DFT (PBE) gives OsAl [Pm3̄m] a density of 13.12 g/cm³, an energy above competing phases of 37 meV/atom, a cohesive energy of 6.29 eV/atom and a states at Fermi level of 0.67 per eV per atom. Experimentally, it has a density of 13.288 g/cm³ (X-ray). r²SCAN+rVV10 gives Ca₅Sb₂O₂ [P4/mmm] a volume of 23.1 Å³ per atom. DFT (PBE) predicts that NaNCO [R3m] has a formation energy of -0.97 eV per atom. When it is measured, the formation enthalpy is -405 kJ/mol, or -1.05 eV/atom (298.15 K, critically evaluated thermochemical data). PBE+D3(BJ) gives Cu₃Sn [Pmmn] (+1.6% biaxial strain in the (001) plane) a density of states within about 0.2 eV of the Fermi level of 0.260 states/eV per atom.